1. rhombohedral NpCl₆ (R-3, no. 148): r2SCAN+rVV10 shifted to the HSE06 gap calculated offset of the absorption onset above the band gap 0.04 eV, absorption threshold for vertical transitions at α = 10 μm⁻¹ 2.74 eV, direct contribution to the absorption coefficient at 589 nm 0.00 per μm, photovoltaic efficiency limit of a 0.5 μm film from direct optical transitions 8.5 %
2. NaLiBe2As2 (P-3m1): TASK harmonic average of the effective mass of holes over crystal directions 0.359 m₀
3. trigonal Fe₂Ga₂S₅ (P-3m1, no. 164), +1.2% uniaxial strain parallel to [11-20]: r2SCAN+rVV10 (remark: not the ground state) lowest Γ-point phonon frequency excluding acoustic modes (imaginary reported as negative) -513.4 cm-1
4. orthorhombic NaZnSb (Pbca, no. 61): DFT (r2SCAN) net spin moment 0.00 Bohr magnetons per atom
5. hexagonal Ti₆SiAs₂ (P-62m, no. 189): DFT (r2SCAN) calculated VBM–CBM gap 0.00 eV
6. RuAl(100) (Pm-3m)/InSb(100) (F-43m) Schottky contact: r2SCAN+rVV10 with HSE06 band edges (remark: this method failed a lab check: a barrier's change between two metals on one substrate) Schottky barrier height for electrons -0.30 eV, Schottky barrier height for holes 0.38 eV
7. tetragonal Y₂Ge₂O₇(100) surface (P4₃2₁2, no. 96), O (out of YGeO₂) termination above a half-occupied layer of O, a half-occupied layer of O, YGeO (out of YGeO₂) and Y, from the bulk band edges: hybrid DFT (HSE06) CBM depth below vacuum 2.92 eV
8. orthorhombic VWMo₃ (Cmcm, no. 63): DFT (r2SCAN) imaginary dielectric function ε2 (interband only) at 0.5 eV 70, imaginary dielectric function ε2 (interband only) at 0.75 eV 30, imaginary dielectric function ε2 (interband only) at 1 eV 33, imaginary dielectric function ε2 (interband only) at 1.25 eV 36, imaginary dielectric function ε2 (interband only) at 1.5 eV 35, imaginary dielectric function ε2 (interband only) at 2 eV 27
9. orthorhombic Mg₂SiO₄ (Cmc2₁, no. 36), Mg_Si, growth conditions giving the lowest defect formation energy: r2SCAN with HSE06 band edges (remark: further charges may be stable) E_form (EF at midgap) -1.30 eV
10. Ca3ZrSi2O9 (P21/c), interstitial H, in the growth that favours it most: r2SCAN with HSE06 band edges E_form (EF at midgap) 1.05 eV
11. Fd-3m C(100) on C2/c Y2GeO5(110): r2SCAN+rVV10 work of separation W_sep 1.83 J/m2, smallest cross-interface atomic separation 1.39 Å, dipole-induced potential shift at the interface 1.57 eV
12. rhombohedral WCo₄NiSi₉ (R3m, no. 160), neutral Niᵢ, simulation box of 45 atoms: v2-sregTM N(E) within ~0.4 eV of EF 0.326 states/eV per atom
13. rhombohedral ScHf₄Se₈ (R-3m, no. 166): DFT (r2SCAN) (remark: metallic, and in good metals electrons carry most of the heat) K/G 1.46, longitudinal sound velocity vL 3.88 km s⁻¹, vt 2.32 km s⁻¹, vm 2.57 km s⁻¹, Debye characteristic temperature 267 K, minimum lattice thermal conductivity κ_min 0.58 W/(m·K)
14. trigonal Ti₂C (R-3m, no. 166): rMS-RPBEl (remark: doubtful: it includes the strain energy of another functional's geometry) ΔE (vs. Fd-3m phase) 11.41 meV/atom
15. monoclinic Y₆C₃Se₂S (C2/m, no. 12): MACE-MPA-0 (machine-learned potential) lowest Γ-point phonon frequency excluding acoustic modes (imaginary reported as negative) 112.5 cm-1
16. rhombohedral Hf₂GaN(11-20) surface (R3m, no. 160), film thickness 9.5 Å: r2SCAN+D3(BJ)-ATM N(E) within ~0.2 eV of EF 0.490 states/eV per atom
17. CdTe (Pa-3): r2SCAN+rVV10 average volume per atom 31.4 Å^3/atom [observed: CdTe (F-43m): volume = 34.01 Å³/atom (diffraction)]
18. Ca3SbBO3 (P63/mmc), interstitial Cu: r2SCAN, against HSE06's band edges donor level below the CBM 0.96 eV, EA − EV 2.09 eV, min(ET − EV, EC − ET) for the deepest defect level 0.96 eV
19. tetragonal CsNaCdSe₂ (I-4m2, no. 119): PET-OMat-S (machine-learned potential) elastic stiffness coefficient c44 5.31 GPa, Poisson's ratio from the Hill-averaged bulk and shear moduli 0.280, polycrystalline longitudinal elastic wave velocity vl 2.625 km s⁻¹, isotropic aggregate VS 1.452 km s⁻¹, θD from elastic constants 151.4 K
20. Mg2SnF6 (P-31m), holes: HSE06+SOC thermoelectric power (TEP) at 300 K with doping of 1e+18 per cubic centimetre 589 μV/K, thermoelectric power (TEP) at 300 K with doping of 1e+19 per cubic centimetre 392 μV/K, thermoelectric power (TEP) at 300 K with doping of 1e+20 per cubic centimetre 204 μV/K, thermoelectric power (TEP) at 300 K with doping of 1e+21 per cubic centimetre 80 μV/K
21. cubic CuGaAl (F-43m, no. 216): DFT (r2SCAN) ρ 5.69 g cm⁻³, decomposition energy (negative if stable) -9 meV/atom, cohesive energy of the solid 3.61 eV atom⁻¹, density of states at the Fermi level 0.25 per eV per atom
22. monoclinic Cu2GeS3 (Cc), (010) surface, ending in half a plane of Cu2S2 over CuGeS2, from the bulk band edges: DFT (r2SCAN) CBM depth below vacuum 4.71 eV
23. tetragonal Ni₄Pd₃Cu (P4/mmm, no. 123): DFT (r2SCAN) formation energy 0.00 eV atom⁻¹
24. orthorhombic FeOTe (Pmma, no. 51): r2SCAN+rVV10 stiffness coefficient c44 37.2 GPa, stiffness coefficient c55 116 GPa, stiffness coefficient c66 29.6 GPa
25. tetragonal Sc₂TiRh₅B₂ (P4/mbm, no. 127): r2SCAN+SOC (remark: The undoped crystal's own electrons and holes change the coefficient by 10 μV/K or more up to 10²¹ per cm³ at 300 K, up to 10²¹ at 600 K and up to 10²¹ at 900 K, and the second set's often at heavier doping and lower temperature too. Those values, of which some even have their sign reversed, hang on the overlap, and on giving electrons and holes the same relaxation time. r2SCAN can close a real gap) Seebeck coefficient at zero doping and T = 300 K -6 μV/K, Seebeck coefficient at zero doping and T = 600 K -9 μV/K, Seebeck coefficient at zero doping and T = 900 K -11 μV/K
26. tetragonal AgGaSi₂P₄ (I-4, no. 82): r2SCAN+rVV10 net spin moment 0.00 Bohr magnetons per atom
27. cristobalite-type BPO4 (I-4), C on O's site, in the growth that favours it most: r2SCAN with HSE06 band edges E_form at the VBM (q = +1) 1.27 eV, E_form at the VBM (q = 0) 4.23 eV, E_form at the VBM (q = -1) 9.68 eV, E_form at the VBM (q = -2) 17.02 eV
28. tetragonal Zr₂Fe₂Ga (P4/mbm, no. 127): DFT (r2SCAN) avg. Im ε_inter for λ from 800 to 2500 nm 44
29. Na3Zn2SbO6 (C2/m): DFT (r2SCAN) formation energy -1.78 eV atom⁻¹
30. Sc3ZnN (Imma): DFT (r2SCAN) real part of the dielectric constant at a wavelength of 633 nm 7.3, imaginary part of the dielectric function at 633 nm 15
31. O3-NaCoO2 (R-3m), +2% biaxial strain in the (0001) plane, other dimensions held: DFT (PBEsol) energy difference ΔE with respect to the unstrained lattice 9.223 meV/atom
32. tetragonal CaHf₂Pt₂ (I4/mmm, no. 139): DFT (r2SCAN) N(EF) 0.37 per eV per atom